r²SCAN run on tetragonal CaEuV₂O₈ (space group I-4m2, tetragonal) finished: E_f = -2.76 eV per atom
r2SCAN+U+rVV10 run on triclinic Mg₄Co₈Si₁₆O₃₉(CN)F₉ (space group P1, triclinic) finished: E_f = -2.72 eV per atom
r2SCAN-L run on CdI2-type GeI₂ finished: E_f = -0.31 eV per atom; vs experiment: formation enthalpy -77.83 kJ/mol (powder, 298 K, solution calorimetry)
LDA run on NbTiMoCo (space group P4mm) (remark: doubtful: it includes the strain energy of another functional's geometry) finished: E_f = -0.18 eV per atom
LDA run on tetragonal Rb₂CsNbO₄ (space group I-42m, tetragonal) (remark: doubtful: it includes the strain energy of another functional's geometry) finished: E_f = -2.41 eV per atom
HSE06 run on trigonal SrSnTeO₆ (space group P312, trigonal) finished: E_f = -1.81 eV per atom
r2SCAN+rVV10 run on monoclinic Zn₂Sn₂SbAs₃ (space group C2, monoclinic) finished: E_f = -0.19 eV per atom
r²SCAN run on SrIn2O4 (space group Pnma) finished: E_f = -2.24 eV per atom
r²SCAN run on PrRu2Ge2 (space group I4/mmm) finished: E_f = -0.71 eV per atom
r2SCAN+rVV10 run on K4GeBr6 (space group P4/mnc) finished: E_f = -1.59 eV per atom
r²SCAN run on orthorhombic BaTi₂O₅ (space group Cmcm, orthorhombic) finished: E_f = -3.26 eV per atom
r²SCAN run on orthorhombic Ba₆Pd₂P (space group Pnnm, orthorhombic) finished: E_f = -0.59 eV per atom
r²SCAN run on trigonal SrVSbO₆ (space group P-31c, trigonal) finished: E_f = -2.37 eV per atom
r²SCAN run on monoclinic InPO₄·2H₂O (space group P2₁/c, monoclinic) finished: E_f = -1.66 eV per atom
r2SCAN+U+rVV10 run on ZrVBr6 (space group P-31m) finished: E_f = -1.43 eV per atom
r2SCAN+U run on monoclinic K₃Ta₂MoO₉ (space group C2/m, monoclinic) finished: E_f = -2.70 eV per atom